DFT results

Within r²SCAN, YScPd (Pnma) is found to have a plasma frequency of 2.18 eV, a rms Fermi velocity of 2.00 ×10⁵ m/s, a resistivity times mean free path of 22.4 ×10⁻¹⁶ Ω m², a lowest plasma frequency of 1.72 eV, a highest plasma frequency of 2.69 eV and a resistivity times mean free path along best axis of 15.7 ×10⁻¹⁶ Ω m². Ti4Fe3Co2 (P-3m1) was studied in r²SCAN, where its permittivity at 633 nm (ε1) equals 5.5 and its permittivity at 633 nm (ε2) equals 21. Within r²SCAN shifted to the HSE06 gap, Bi14MoO24 (I4/m) is found to have a refractive index at long wavelengths of 2.91, an electronic permittivity of 8.49, a refractive index at 589 nm of 2.30, a birefringence at long wavelengths of 0.021, a birefringence at 589 nm of 0.268 and an onset of direct absorption at 1 per μm of 0.82 eV. Ge3S2Se4 (P-3m1) was studied in rVV10, where its lowest optical phonon at the zone centre (negative if imaginary) equals 19.64 cm⁻¹. Within r²SCAN, Sm2O2(O2) (C2/m) (temperature: 300) is found to have a lattice thermal conductivity along c at 300 K by the Boltzmann equation in r2SCAN of 9.72 W/(m K) and a rise in the lattice thermal conductivity in r2SCAN at 300 K with one isotope of each element of 2.3 %. Within HSE, SrAuP (P63/mmc) is found to have a volume of 23 Å³/atom. ordered Ba0.25Sr0.75SnO3 (P4/mmm) was studied in HSE12s, where its calculated band gap equals 3.3 eV. Within r²SCAN+rVV10 shifted to the HSE06 gap, KAgTe (P63/mmc) is found to have a refractive index at 589 nm (across c) of 3.25 and a refractive index at 589 nm (along c) of 2.26. TaRh3 (P63/mmc) was studied in r²SCAN+rVV10, where its density of states within about 0.2 eV of the Fermi level equals 0.638 states/eV per atom. Cs2MgSn (Cmcm) was studied in r²SCAN, where its volume equals 48 Å³/atom. Within r²SCAN, CrMn2CuN (P-4m2) is found to have an electrons per atom (filled shells, Cr 3d) of 5.0, a band centre from the Fermi level (filled shells, Cr 3d) of -2.37 eV, an electrons per atom (filled shells, Mn 3d) of 5.5, a band centre from the Fermi level (filled shells, Mn 3d) of -3.29 eV, an electrons per atom (filled shells, Cu 3d) of 9.7 and a band centre from the Fermi level (filled shells, Cu 3d) of -3.19 eV. Within r²SCAN+rVV10, Cs6AlSb3 (P21/m) is found to have a volume of 44 Å³/atom. As measured, it has a volume of 44.02 Å³/atom (diffraction). Within r²SCAN, Zr10Si7(10-11) (P-31m) (top layer Zr, then Si) is found to have an outer atoms move out from slab middle (Zr) of -0.26 Å. TaNb14V (P4/mmm) was studied in r²SCAN, where its volume equals 18 Å³/atom. Ga2AlB2N5 (Imm2) was studied in HISS, where its calculated band gap equals 4.9 eV. YCu4P2 (P42/mnm) was studied in r²SCAN, where its shear modulus equals 61.3 GPa, its Young's modulus equals 159 GPa, its Poisson ratio equals 0.30, its density equals 6.85 g/cm³, its hydrostatic bulk modulus equals 132 GPa and its universal anisotropy index equals 0.33. Sb substituting for Si (site 2 of 2) in W2TiSi2C5 (P3m1) (1 in 8) was studied in BLYP (remark: doubtful: it includes the strain energy of another functional's geometry), where its substitution energy equals 3.0 eV. Within r²SCAN+rVV10, ordered Rb0.5K0.5Br (R-3m) is found to have a volume of 37 Å³/atom. Within r²SCAN, BaPtRuO6 (P312) (absolute temperature 300 K) is found to have a median free path (heat carriers) of 15 nm, a median speed (heat carriers) of 2.4 km/s and a median lifetime (heat carriers) of 7.6 ps. Within r²SCAN with HSE06 band edges, Li on Zn's site in Cu2ZnSiS4 (Pc) (in the growth that favours it most) is found to have a formation energy with Fermi level in mid gap of -0.38 eV. Within r²SCAN, MnPd4Ag3 (I4/mmm) is found to have a mean Bader basin volume (Mn) of 11.3 Å³, a mean Bader basin volume (Pd) of 16.9 Å³ and a mean Bader basin volume (Ag) of 15.8 Å³. The point defect W_{Ti}⁰ (6-fold site) in Ti2W2C3 (R3m) (supercell of 28 atoms) was studied in MS1, where its density of states within about 0.4 eV of the Fermi level equals 0.375 states/eV per atom. Within r²SCAN+U, Ruddlesden-Popper Sr3Co2O7 (remark: metallic, and in good metals electrons carry most of the heat) is found to have a bulk over shear modulus of 1.80, a longitudinal sound speed of 6.43 km/s, a transverse sound speed of 3.63 km/s, a mean sound speed of 4.04 km/s, a Debye temperature of 520 K and a minimum lattice thermal conductivity of 1.4 W/(m K). Within r²SCAN, CaSnTeO6 (P-31c) is found to have a mean Bader basin volume (Ca) of 12.5 Å³, a mean Bader basin volume (Sn) of 10.1 Å³, a mean Bader basin volume (Te) of 8.5 Å³ and a mean Bader basin volume (O) of 15.0 Å³.